Q: What does r2SCAN give for cubic Mn₆InGaC₂ (manganese indium gallium carbide) (space group #225) (+2% axial strain in the [001] direction) (remark: without LO-TO splitting)?
A: The highest phonon wavenumber at q = 0 (without LO–TO splitting) is 638 cm-1.

Q: What does MACE-MPA-0+D3(BJ) (machine-learned potential) give for triclinic C₁₄H₁₀Cl₄FeO₂S₇ (space group #2) (remark: without LO-TO splitting)?
A: The highest phonon wavenumber at q = 0 (without LO–TO splitting) is 3115 cm-1.

Q: What does PET-OMat-S (machine-learned potential) give for orthorhombic MgPt₂ intermetallic (space group #62) (remark: without LO-TO splitting)?
A: The highest phonon wavenumber at q = 0 (without LO–TO splitting) is 294 cm-1.

Task: estimate the r2SCAN result for InMn4NiSe8 (space group F-43m) (remark: doubtful; without LO-TO splitting).
Answer: highest phonon wavenumber at q = 0 (without LO–TO splitting) 252 cm-1

Q: What does EAM (force field) give for cubic TiTaFeCo intermetallic (space group #216) (remark: without LO-TO splitting)?
A: The highest phonon wavenumber at q = 0 (without LO–TO splitting) is 273 cm-1.

Task: estimate the PET-OMAD-S (machine-learned potential) result for HfRhSn (space group Pnma) (remark: without LO-TO splitting).
Answer: highest phonon wavenumber at q = 0 (without LO–TO splitting) 213 cm-1

Task: estimate the PET-OMat-S (machine-learned potential) result for Al4B3P7 (space group Imm2) (remark: without LO-TO splitting).
Answer: highest phonon wavenumber at q = 0 (without LO–TO splitting) 664 cm-1

Task: estimate the r2SCAN+rVV10 result for 2H-MoTe2 (space group P63/mmc) (remark: without LO-TO splitting).
Answer: highest phonon wavenumber at q = 0 (without LO–TO splitting) 293 cm-1
Measurements on MoTe2 (P63/mmc) find a highest zone-centre phonon of 290 cm⁻¹ (micro-Raman).

Q: What does r2SCAN give for trigonal NiCuP₂ (nickel copper phosphide) (space group #164) (remark: without LO-TO splitting)?
A: The highest phonon wavenumber at q = 0 (without LO–TO splitting) is 318 cm-1.

Q: What does rVV10 give for 3R-tantalum diselenide (+4.5% [11̄00]/[112̄0] shear strain) (remark: without LO-TO splitting)?
A: The highest phonon wavenumber at q = 0 (without LO–TO splitting) is 237 cm-1.

Task: estimate the PBEsol result for orthorhombic BaSrHgP₂ (barium strontium mercury phosphide) (space group #36) (remark: without LO-TO splitting).
Answer: highest phonon wavenumber at q = 0 (without LO–TO splitting) 253 cm-1

Q: What does r2SCAN give for cubic ZrRu₃B (zirconium ruthenium boride) (space group #221) (remark: without LO-TO splitting)?
A: The highest phonon wavenumber at q = 0 (without LO–TO splitting) is 628 cm-1.

Task: estimate the HSE06 result for cubic ScAgCuZn intermetallic (space group #216) (remark: without LO-TO splitting).
Answer: highest phonon wavenumber at q = 0 (without LO–TO splitting) 233 cm-1

Q: What does PBEsol give for tetragonal Fe₅GaPb₂ intermetallic (space group #139) (remark: without LO-TO splitting)?
A: The highest phonon wavenumber at q = 0 (without LO–TO splitting) is 239 cm-1.

Q: What does r2SCAN give for tetragonal Ni₈Ga intermetallic (space group #139) (remark: without LO-TO splitting)?
A: The highest phonon wavenumber at q = 0 (without LO–TO splitting) is 273 cm-1.

Task: estimate the r2SCAN result for monoclinic MgGa₄O₇ (magnesium gallium oxide) (space group #15) (remark: without LO-TO splitting).
Answer: highest phonon wavenumber at q = 0 (without LO–TO splitting) 797 cm-1

Q: What does PET-OMat-S (machine-learned potential) give for tetragonal CsRbLi₂S₂ (cesium rubidium lithium sulfide) (space group #99) (remark: without LO-TO splitting)?
A: The highest phonon wavenumber at q = 0 (without LO–TO splitting) is 364 cm-1.

Task: estimate the r2SCAN+U result for monoclinic Sr₂VO₄ (strontium vanadium oxide) (space group #14) (remark: without LO-TO splitting).
Answer: highest phonon wavenumber at q = 0 (without LO–TO splitting) 784 cm-1
Experimentally, Sr2VO4 (I4/mmm) has a highest zone-centre phonon of 605 cm⁻¹ (polycrystal, 280 K, Lorentz fit to infrared reflectivity).

Task: estimate the r2SCAN result for orthorhombic ClNd₃O₈Si₂ (space group #62) (remark: without LO-TO splitting).
Answer: highest phonon wavenumber at q = 0 (without LO–TO splitting) 1028 cm-1

Task: estimate the PBEsol result for monoclinic magnesium metasilicate (space group #14) (remark: without LO-TO splitting).
Answer: highest phonon wavenumber at q = 0 (without LO–TO splitting) 1128 cm-1
In experiments on MgSiO3 (R-3), the highest zone-centre phonon is 802 cm⁻¹ (powder, 293 K, Raman spectroscopy).

Q: What does LDA give for Li7Ni2 (space group P-31m) (remark: without LO-TO splitting)?
A: The highest phonon wavenumber at q = 0 (without LO–TO splitting) is 518 cm-1.

Q: What does PBEsol give for rhombohedral KLuO₂ (potassium lutetium oxide) (space group #160) (remark: without LO-TO splitting)?
A: The highest phonon wavenumber at q = 0 (without LO–TO splitting) is 489 cm-1.

Q: What does r2SCAN give for tetragonal BKS₄Si (space group #82) (remark: without LO-TO splitting)?
A: The highest phonon wavenumber at q = 0 (without LO–TO splitting) is 586 cm-1.

Q: What does EAM (force field) give for cubic TiCu₃ intermetallic (space group #225) (remark: without LO-TO splitting)?
A: The highest phonon wavenumber at q = 0 (without LO–TO splitting) is 262 cm-1.